| Crystal | Symmetry | Case | Theory | Result | lab value |
|---|---|---|---|---|---|
| β-Si3N4 | P63/m | -1% uniaxial strain along [0001] | DFT (PBEsol) | frequency of the lowest Γ-point optical mode (negative values denote imaginary frequencies) 176.4 cm^-1; ε_∞ (isotropic average) 4.298 | unstrained Si3N4 (P63/m): electronic permittivity 4 |
| zinc-blende CdTe | F-43m | - | Stillinger-Weber (force field) | average volume per atom 34 Å³/atom | volume 34.01 Å³/atom (diffraction) |
| NaLiMg2Cl6 | C2/m | - | r²SCAN+rVV10 | hole self-trapping energy 0.90 eV; depth of the hole polaron level 2.53 eV | - |
| LaCe2I2Br5 | I4/mmm, No. 139 | - | hybrid DFT (HSE06) | calculated direct band gap 0.51 eV; mass density 5.46 g/cm³ | - |